Computed values

With r²SCAN+U, we obtain for jacobsite (MnFe2O4) a largest site-resolved magnetic moment of 3.99 Bohr magnetons, a saturation magnetisation μ_0M_s of 0.75 T and a magnetic energy difference ΔE = E_other − E_FM (lowest-energy other order) of -170.2 meV per magnetic atom. Measurements on MnFe2O4 (Fd-3m) find an ordered moment of 4.6 μB (spinel, for Mn, 4.2 K, tetrahedral A-site average, about 81% Mn, rest Fe, neutron diffraction) and a saturation magnetisation of 0.5 T (298 K).

With r²SCAN+U, we obtain for LaMoO3 (Pnma) a largest site-resolved magnetic moment of 1.67 Bohr magnetons, a saturation magnetisation μ_0M_s of 0.00 T and a magnetic energy difference ΔE = E_other − E_FM (lowest-energy other order) of -89.4 meV per magnetic atom.

With DFT (r2SCAN), we obtain for La5Sn3 (P6_3/mcm) a largest site-resolved magnetic moment of 0.33 Bohr magnetons, a saturation magnetisation μ_0M_s of 0.12 T, an absolute value of the spin polarization at E_F of 63 % and a magnetic energy difference ΔE = E_other − E_FM (lowest-energy other order) of 12 meV per magnetic atom.

Calculations on Fe4AlGeO8 (P2_1) with DFT (r2SCAN) yield a largest site-resolved magnetic moment of 3.61 Bohr magnetons and a magnetic energy difference ΔE = E_other − E_FM (lowest-energy other order) of 18 meV per magnetic atom.

Calculations on TiCrIr2B2 (P-62m) with DFT (r2SCAN) (remark: the magnetic order is undecided) yield a largest site-resolved magnetic moment of 1.93 Bohr magnetons, a saturation magnetisation μ_0M_s of 0.12 T, an absolute value of the spin polarization at E_F of 20 % and a magnetic energy difference ΔE = E_other − E_FM (lowest-energy other order) of -88 meV per magnetic atom. In experiments on TiCrIr2B2 (phase not stated), the saturation moment per atom is 0.0083 μB (2 K, at 5 T).

Calculations on Ac2PuO6 (Pnnm) with DFT (r2SCAN) (remark: the magnetic order is undecided) yield a largest site-resolved magnetic moment of 1.97 Bohr magnetons, a saturation magnetisation μ_0M_s of 0.13 T and a magnetic energy difference ΔE = E_other − E_FM (lowest-energy other order) of 0.0 meV per magnetic atom.

Calculations on O'3-NaNiO2 (C2/m) with r²SCAN+U yield a largest site-resolved magnetic moment of 0.99 Bohr magnetons, a saturation magnetisation μ_0M_s of 0.00 T and a magnetic energy difference ΔE = E_other − E_FM (lowest-energy other order) of -4.3 meV per magnetic atom. In experiments on it, the ordered moment is 1 μB (monoclinic Jahn-Teller distorted layered structure, powder, for Ni, neutron diffraction).

With r²SCANh, we obtain for BaIr2O5 (P-1) (remark: the magnetic order is undecided) a largest site-resolved magnetic moment of 0.75 Bohr magnetons and a saturation magnetisation μ_0M_s of 0.00 T.

Calculations on HfTi2O5 (Cc) with r²SCAN+U yield a largest site-resolved magnetic moment of 0.67 Bohr magnetons, a saturation magnetisation μ_0M_s of 0.00 T and a magnetic energy difference ΔE = E_other − E_FM (lowest-energy other order) of -14 meV per magnetic atom.

Calculations on GeV3OS4 (Amm2) with r²SCAN+rVV10 yield a largest site-resolved magnetic moment of 1.98 Bohr magnetons, a saturation magnetisation μ_0M_s of 0.00 T, an absolute value of the spin polarization at E_F of 0.00 % and a magnetic energy difference ΔE = E_other − E_FM (lowest-energy other order) of -232 meV per magnetic atom.

With DFT (r2SCAN), we obtain for Ni6O7 (P-1) (remark: the magnetic order is undecided) a largest site-resolved magnetic moment of 1.58 Bohr magnetons, a saturation magnetisation μ_0M_s of 0.00 T and a magnetic energy difference ΔE = E_other − E_FM (lowest-energy other order) of -93 meV per magnetic atom.

With r²SCAN+U+rVV10, we obtain for NiPd2O5 (P-1) a largest site-resolved magnetic moment of 1.64 Bohr magnetons, a saturation magnetisation μ_0M_s of 0.00 T and a magnetic energy difference ΔE = E_other − E_FM (lowest-energy other order) of -6 meV per magnetic atom.

With DFT (r2SCAN), we obtain for BaYbInF7 (P2/c) (remark: the magnetic order is undecided) a largest site-resolved magnetic moment of 0.29 Bohr magnetons, a saturation magnetisation μ_0M_s of 0.00 T, an absolute value of the spin polarization at E_F of 3 % and a magnetic energy difference ΔE = E_other − E_FM (lowest-energy other order) of -1 meV per magnetic atom.

Calculations on RbBa5Nb2Te10 (I422) with DFT (r2SCAN) (remark: the magnetic order is undecided) yield a largest site-resolved magnetic moment of 0.35 Bohr magnetons, a saturation magnetisation μ_0M_s of 0.02 T, an absolute value of the spin polarization at E_F of 100 % and a magnetic energy difference ΔE = E_other − E_FM (lowest-energy other order) of 4 meV per magnetic atom.

Calculations on HfMoO4 (Cmmm) with DFT (r2SCAN) (remark: the magnetic order is undecided) yield a largest site-resolved magnetic moment of 1.16 Bohr magnetons, a saturation magnetisation μ_0M_s of 0.32 T and a magnetic energy difference ΔE = E_other − E_FM (lowest-energy other order) of 2 meV per magnetic atom.

Calculations on YFe4B (P6/mmm) with DFT (r2SCAN) yield a largest site-resolved magnetic moment of 2.80 Bohr magnetons, a saturation magnetisation μ_0M_s of 1.24 T, an absolute value of the spin polarization at E_F of 6 % and a magnetic energy difference ΔE = E_other − E_FM (lowest-energy other order) of 24 meV per magnetic atom.

With DFT (r2SCAN), we obtain for FeNiSi (Pnma) a largest site-resolved magnetic moment of 2.32 Bohr magnetons, a saturation magnetisation μ_0M_s of 0.00 T, an absolute value of the spin polarization at E_F of 0.00 % and a magnetic energy difference ΔE = E_other − E_FM (lowest-energy other order) of -17 meV per magnetic atom.

With r²SCAN+U, we obtain for Ca3Co2O5 (P2/m) a largest site-resolved magnetic moment of 2.44 Bohr magnetons, a saturation magnetisation μ_0M_s of 0.00 T and a magnetic energy difference ΔE = E_other − E_FM (lowest-energy other order) of -37 meV per magnetic atom.

With r²SCAN+U, we obtain for NaBaWMoO6 (F-43m) a largest site-resolved magnetic moment of 1.60 Bohr magnetons, a saturation magnetisation μ_0M_s of 0.00 T and a magnetic energy difference ΔE = E_other − E_FM (lowest-energy other order) of -98 meV per magnetic atom.

Calculations on V2Ni3Si (P6_3/mmc) with DFT (r2SCAN) yield a largest site-resolved magnetic moment of 1.28 Bohr magnetons, a saturation magnetisation μ_0M_s of 0.64 T, an absolute value of the spin polarization at E_F of 2 % and a magnetic energy difference ΔE = E_other − E_FM (lowest-energy other order) of 10 meV per magnetic atom.

Calculations on Fe3Zn (Fm-3m) with DFT (r2SCAN) yield a largest site-resolved magnetic moment of 2.89 Bohr magnetons, a saturation magnetisation μ_0M_s of 1.90 T, an absolute value of the spin polarization at E_F of 18 % and a magnetic energy difference ΔE = E_other − E_FM (lowest-energy other order) of 124 meV per magnetic atom.

With DFT (r2SCAN), we obtain for YCoIn2 (Imma) (remark: the magnetic order is undecided) a largest site-resolved magnetic moment of 1.94 Bohr magnetons, a saturation magnetisation μ_0M_s of 0.00 T, an absolute value of the spin polarization at E_F of 0.00 % and a magnetic energy difference ΔE = E_other − E_FM (lowest-energy other order) of -1 meV per magnetic atom.

Calculations on Cr5Se6S2 (C2/m) with DFT (r2SCAN) yield a largest site-resolved magnetic moment of 2.97 Bohr magnetons, a saturation magnetisation μ_0M_s of 0.63 T, an absolute value of the spin polarization at E_F of 90 % and a magnetic energy difference ΔE = E_other − E_FM (lowest-energy other order) of 17 meV per magnetic atom.

Calculations on TaVGe2 (P2_1/m) with DFT (r2SCAN) yield a largest site-resolved magnetic moment of 1.56 Bohr magnetons, a saturation magnetisation μ_0M_s of 0.00 T, an absolute value of the spin polarization at E_F of 0.00 % and a magnetic energy difference ΔE = E_other − E_FM (lowest-energy other order) of -15 meV per magnetic atom.